{"formula": "CoNi₂InSb", "sg": "P6̄m2, no. 187", "xc": "PBEsol+DMFT", "max. long-lived d moment (PM state) [μ_B]": 0.215, "instantaneous d-shell moment (maximum over sites) [μ_B]": 1.341}
{"formula": "CsRb2CdF5", "sg": "Immm", "xc": "hybrid DFT (HSE06)", "theoretical minimum direct band gap [eV]": 6.51, "theoretical E_g (with SOC) [eV]": 6.29}
{"formula": "C5H9EuN2O8", "sg": "C2221", "xc": "r²SCAN+rVV10", "net magnetization [μB/atom]": 0.2}
{"formula": "V₂Mn₂Fe₂Si₅", "sg": "Ibam, no. 72", "xc": "DFT (r2SCAN)", "G [GPa]": 115, "Young's modulus E [GPa]": 280}
{"formula": "YbReSi₂O₇", "sg": "C2, no. 5", "xc": "DFT (r2SCAN)", "electron effective mass [m_0]": 14.00}
{"formula": "Zn2Te3O8", "sg": "C2/c", "case": "C on O's site, site 8f at 0.24 0.52 0.46, in the growth that favours it most", "xc": "r²SCAN with HSE06 band edges", "remark": "further charges may be stable", "formation energy (charge -2, Fermi level at VBM) [eV]": 10.99}
{"formula": "SrB2S4", "sg": "Cccm", "case": "at 600 K", "xc": "DFT (r2SCAN)", "third-order anharmonic force in classically sampled thermal configurations as a percent of the harmonic force": 22, "four-phonon scattering as a percentage of all scattering of heat-carrying phonons": 12, "percentage contribution of tunneling to thermal conductivity": 6}
{"formula": "Y₄Sc", "sg": "I4/mmm, no. 139", "xc": "DFT (r2SCAN)", "remark": "metallic, and in good metals electrons carry most of the heat", "bulk modulus divided by modulus of rigidity": 1.53, "speed of sound (longitudinal) [km s⁻¹]": 4.29, "transverse speed of sound [km s⁻¹]": 2.53, "average speed of sound [km s⁻¹]": 2.81, "T_D [K]": 264, "κ_ph,min [W/mK]": 0.52}
{"formula": "Sn3CdS4", "sg": "Pm-3m", "xc": "DFT (LDA)", "remark": "without LO-TO splitting", "maximum zone-center phonon frequency (no LO-TO splitting) [cm⁻¹]": 171}
{"formula": "Sr2Ag5Al5", "sg": "Amm2", "xc": "DFT (r2SCAN)", "bare conduction-electron plasma energy E_p [eV]": 3.12, "minimum Drude plasma frequency over polarization directions [eV]": 3.01, "lowest volume plasmon energy E_p [eV]": 10.72, "plasmonic figure of merit −ε′/ε″ at 633 nm": 0.10, "solar absorptance of an opaque sample [%]": 40, "visible light transmission (VLT) through a 10 nm film [%]": 20}
{"formula": "Cr₈Rh", "sg": "I4/mmm, no. 139", "xc": "PBEsol+DMFT at 600 K with a fixed double counting, paramagnetic", "gap in the paramagnetic DMFT spectral function [eV]": 0.0, "effective mass enhancement from dynamical mean-field theory": 1.52, "coefficient of the T-linear electronic heat capacity per formula unit in DMFT [mJ/(mol K²)]": 52.1, "maximum instantaneous local moment along a single axis (DMFT) [μ_B]": 2.19, "largest PM-state long-lived site magnetic moment along one axis calculated with DMFT [μ_B]": 0.64}
{"formula": "Y₁₂Co₆Ga", "sg": "Im3̄, no. 204", "xc": "DFT (r2SCAN)", "G [GPa]": 31.2, "Young's modulus E [GPa]": 78.1, "Poisson ratio": 0.25, "calculated density [g/cc]": 5.45, "modulus of hydrostatic compression [GPa]": 52.3, "universal anisotropy index A^U": 0.00}
{"formula": "rock-salt SrO", "sg": "Fm-3m", "xc": "r²SCAN0", "theoretical electronic band gap [eV]": 5.8, "measured": "band gap 5.7 eV"}
{"formula": "LuNiSn", "sg": "Pnma, no. 62", "xc": "DFT (r2SCAN)", "cell volume per atom [Å^3/atom]": 19}
{"formula": "RuAl/AlGaSb₂(001) interface", "xc": "r²SCAN with HSE06 band edges", "remark": "this method failed a lab check: a barrier's change between two contacts on one III–V crystal; this method failed a lab check: a barrier's change between two nitrides or other such compounds on Si or Ge", "n-SBH [eV]": 0.59, "p-SBH [eV]": 0.26}
{"formula": "Ta₄SnC₂As", "sg": "P6̄m2, no. 187", "xc": "hybrid DFT (HSE06)", "remark": "doubtful: it includes the strain energy of another functional's geometry", "E_f [eV per atom]": -0.6}